Calculated properties

According to HSE06 hybrid DFT, Cd5S2Se3 (R3m) (-1% biaxial strain in the (0001) plane) has an a-axis lattice constant of 4.226 Å, a c-axis length of 52.81 Å, a D$_{calc}$ of 5.264 g cm⁻³, an average nearest-neighbor distance of 2.590 Å, a shortest bond length from Cd to its first coordination sphere of 2.544 Å and a distance from cadmium to the furthest atom in its first coordination sphere of 2.657 Å.
According to r2SCAN with hybrid band edges, a-Ta$_{0.8}$Dy$_{0.2}$O$_{1.97}$N$_{0.22}$ on a 4H-SiC substrate (remark: a learned potential made the glass; 4f levels left out) has a hole tunneling barrier of 1.697 eV.
At the r2SCAN+rVV10 level, beta-AuSe shows an elastic shear modulus of 12.2 GPa, an E of 32.6 GPa, a Poisson ratio (ν) of 0.33, a D$_{calc}$ of 9.78 g cm⁻³, a B of 27.1 GPa and an elastic anisotropy (universal index) of 6.4.
At the r2SCAN meta-GGA level, Y2Pt10Cd3Ga (Amm2) shows a density of electronic states g(E) within roughly 0.4 eV on either side of the Fermi level of 0.439 states/eV per atom.
According to r2SCAN+rVV10, C4H4ClCuN2S (P-1) has a heat of formation of -0.14 eV/atom.
At the r2SCAN+SOC level, BaSe$_2$ (C2/c, #15) (remark: The undoped crystal's own electrons and holes change the coefficient by 10 μV/K or more up to 10¹⁹ per cm³ at 900 K, and the second set's often at heavier doping and lower temperature too. Those values, of which some even have their sign reversed, hang on the gap, and on giving electrons and holes the same relaxation time. r2SCAN usually makes a gap too narrow. HSE06 gives these bands a gap of 1.58 eV) shows a conductivity-to-relaxation-time ratio (undoped, most conductive direction, 600 K) of 0.0042 ×10¹⁸ per Ω m s, a conductivity-to-relaxation-time ratio (undoped, most conductive direction, 900 K) of 0.21 ×10¹⁸ per Ω m s, an undoped electrical conductivity normalised by relaxation time τ (second principal axis, 600 K) of 0.0012 ×10¹⁸ per Ω m s and an undoped electrical conductivity normalised by relaxation time τ (second principal axis, 900 K) of 0.057 ×10¹⁸ per Ω m s.
According to r2SCAN meta-GGA, YRhAl4 (Cmcm) has a free-carrier plasma energy without interband screening of 4.46 eV, a minimum Drude plasma frequency over polarization directions of 2.68 eV, a lowest-energy plasmon of 15.91 eV, a plasmonic quality factor −ε$_1$/ε$_2$ at 633 nm of 0.18, an α$_s$ (opaque sample) of 39 % and a visible light transmission (VLT) through a 10 nm film of 22 %.
According to r2SCAN with HSE06 band edges, Sn on Sb's site in half-Heusler ScPdSb (F-43m) (in the growth that favours it most) (remark: Its formation energy is below zero at every Fermi level, so either the crystal takes up this defect in bulk, or a competing phase that would limit it isn't listed) has a defect formation energy at the valence band maximum (q = 0) of -0.34 eV and a defect formation energy at the valence band maximum (q = -1) of -0.33 eV.
At the r2SCAN meta-GGA level, GeSe$_2$O$_6$ (P2$_1$/c, #14) shows a theoretical band gap E$_g$ of 4.74 eV. Measurements on GeSe2O6 (P21/c) find a band gap of 5.27 eV (powder, optical diffuse reflectance).
According to r2SCAN shifted to the HSE06 gap, EuHCl (P4/nmm, #129) has a refractive index for 589 nm light polarised normal to the c axis of 2.20 and a refractive index n$_c$ at 589 nm of 2.08.
According to MACE-MPA-0 (machine-learned potential), ZrVC$_2$ (P6$_3$/mmc, #194) (remark: doubtful: it relaxed to a cell whose proportions differ from the given one's by over 8%) has a min. optical phonon freq. at Γ (imag. as negative) of 135.9 1/cm.
According to r2SCAN+D3(BJ), LaY3TeSe3At4 (Cm) (remark: doubtful: the cells may differ in a second way, such as a distortion that only some of them made, so their differences needn't come from the stated change) has an a-axis lattice constant of 22.69 Å, a unit cell dimension b of 4.574 Å, a c-axis length of 8.679 Å and an angle between the a and c axes of the conventional cell of 95.26 degrees.
According to r2SCAN meta-GGA, Zr2Ni9Al (P4/mmm) has a N_4d(E$_F$) of Zr in states/(eV·Zr atom) of 0.10, a N_3d(E$_F$) of Ni in states/(eV·Ni atom) of 0.43 and a N_3p(E$_F$) of Al in states/(eV·Al atom) of 0.063.
According to HSE06 hybrid DFT, TiTaMnNi (F-43m, #216) (+0.5% biaxial strain in the (001) plane) has a min. optical phonon freq. at Γ (imag. as negative) of 162.7 1/cm.
According to HSE06+SOC, SnSiP$_3$ (Pnma, #62) has an intrinsic charge-carrier density (n$_i$, 300 K) of 1.9e+21 cm⁻³, an intrinsic charge-carrier density (n$_i$, 600 K) of 1.9e+21 cm⁻³ and an intrinsic charge-carrier density (n$_i$, 900 K) of 1.9e+21 cm⁻³.
At the r2SCAN meta-GGA level, Y$_2$TcO$_5$ (I4/m, #87) shows an atomic volume of 12.9 Å^3/atom.
According to r2SCAN meta-GGA, Sc$_3$Se (Pnma, #62) has a D$_{calc}$ of 4.06 g cm⁻³, an E$_{compound}$ − E$_{competing}$ phases of 24 meV per atom, a cohesive energy (E$_{coh}$) of 4.54 eV/atom and a D(E$_F$) of 0.27 per eV per atom.
According to r2SCAN meta-GGA, Au$_2$GeSb (Pmmn, #59) has a g(E$_F$) of 0.40 per eV per atom.
According to r2SCAN+rVV10, Pb2PtBr8 (C2/m) has a hole effective mass perpendicular to the ab plane of 1.1 m_e, a hole mass along the b-axis of 1.6 m_e and a hole effective mass along the a axis of 8.5 m_e.
At the r2SCAN meta-GGA level, Rh2Ga5 (C2/c) shows an absorptive part of the interband relative permittivity at 3 eV of 19 and an absorptive part of the interband relative permittivity at 5 eV of 12.
At the r2SCAN with HSE06's shift level, melt-quenched amorphous Si$_{23}$As$_{10}$Te$_{67}$ (remark: a learned potential made the glass; this method failed a lab check: Tauc gap, between like materials) shows a theoretical E$_{Tauc}$ of 0.944 eV.
According to r2SCAN meta-GGA, Ni$_3$Ge (P6$_3$/mmc, #194) (+1.2% uniaxial strain along [1-100]) has an atomic volume of 11.1 Å^3/atom.
At the r2SCAN meta-GGA level, Ca$_2$MnN$_3$ (C2/c, #15) shows a B/G of 2.11, a speed of sound (longitudinal) of 6.73 km/s, a sound velocity v$_T$ (shear mode) of 3.63 km/s, an average acoustic velocity of 4.05 km/s, a θ$_{Debye}$ of 508 K and a glass limit of κ$_{lat}$ of 1.4 W m-1 K-1.
According to r2SCAN with HSE06 band edges, Er on K's site in K4Er3ScO8 (R-3m) (site 3a at 0 0 0) (remark: further charges may be stable) has a spectral width of the emission at T = 300 K (h⁺ capture, initial q = +1) of 0.69 eV.
At the r2SCAN+rVV10 level, La[B(OH)$_4$](SO$_4$)·H$_2$O (P-1, #2) shows a N$_v$ at 300 K of 2e+21 cm⁻³ and a VB1–VB2 splitting of 0.00 eV.
According to r2SCAN meta-GGA, ScPtZn$_2$ (P4/mmm, #123) has a heat of formation of -0.64 eV/atom.
According to r2SCAN meta-GGA, Sc$_4$ZnGa (P2$_1$/m, #11) has a nearest-neighbour bond length d(Sc–Zn) of 2.74 Å and a nearest-neighbour bond length d(Sc–Ga) of 2.81 Å.
At the r2SCAN meta-GGA level, Li3RhH6 (Pnma) shows a ΔE$_{hull}$ of 0.0 meV per atom, a cohesive energy (E$_{coh}$) of 2.89 eV/atom and a D$_{calc}$ of 2.55 g cm⁻³.
According to r2SCAN+rVV10, amorphous Sn43In39Ga18 oxide (remark: a learned potential made the glass) has a material density of 6.483 g cm⁻³, an E of 118.951 GPa, a mean cationic coordination number ⟨CN⟩ of 5.576, a mean bond distance of 2.081 Å and an E$_{form}$ of -1.806 eV/atom.
According to r2SCAN meta-GGA, Rh$_2$Ir$_3$ (I4/mmm, #139) (remark: metallic, and in good metals electrons carry most of the heat) has a B/G of 1.64, a speed of sound (longitudinal) of 5.76 km/s, a sound velocity v$_T$ (shear mode) of 3.34 km/s, an average acoustic velocity of 3.71 km/s, a θ$_{Debye}$ of 458 K and a glass limit of κ$_{lat}$ of 1.2 W m-1 K-1.
At the r2SCAN+rVV10 level, SiH$_2$ClF (Cmc2$_1$, #36) shows a heat of formation of -1.22 eV/atom.
At the HSE06 hybrid DFT level, BeAl$_2$O$_4$ (P-3m1, #164) shows a theoretical minimum direct band gap of 8.36 eV. As measured, BeAl2O4 (Pnma) has a band gap of 9.0 eV (single crystal, 300 K, estimate from VUV reflection and luminescence excitation spectra).